Values from experiment

ScVO4 (I41/amd, Z = 4, 296 K, diffraction) by measurement -> conventional cell volume 282.9 Å³
Ag8GeS6 (Pna21, 60 atoms per cell, diffraction) by measurement -> conventional cell volume 1199 Å³
Tm2Mn2O7 (Fd-3m, Z = 8) by measurement -> conventional cell volume 956.3 Å³
C5HN7 (P21/c, Z = 4, 100 K, diffraction) by measurement -> conventional cell volume 689.5 Å³
NdZnSbO (P4/nmm, Z = 2, powder, 293 K, X-ray diffraction) by measurement -> conventional cell volume 163.4 Å³
C8H5Br3FNO (P-1, 38 atoms per cell, 296 K, diffraction) by measurement -> conventional cell volume 538.6 Å³
BeNi (B2, Pm-3m, Z = 1) by measurement -> conventional cell volume 17.78 Å³
EuAsO4 (I41/amd, 24 atoms per cell) by measurement -> conventional cell volume 327.2 Å³
NdCu3Fe4O12 (cubic AA'3B4O12-type perovskite, Im-3, Z = 2) by measurement -> conventional cell volume 396.7 Å³
SrTiO3 (Pm-3m, Z = 1) by measurement -> conventional cell volume 59.55 Å³
Cs2NaYCl6 (elpasolite (cubic K2NaAlF6 type), Fm-3m, Z = 4, powder X-ray diffraction) by measurement -> conventional cell volume 1236 Å³
HfGa (Pbcm, 24 atoms per cell, diffraction) by measurement -> conventional cell volume 440.4 Å³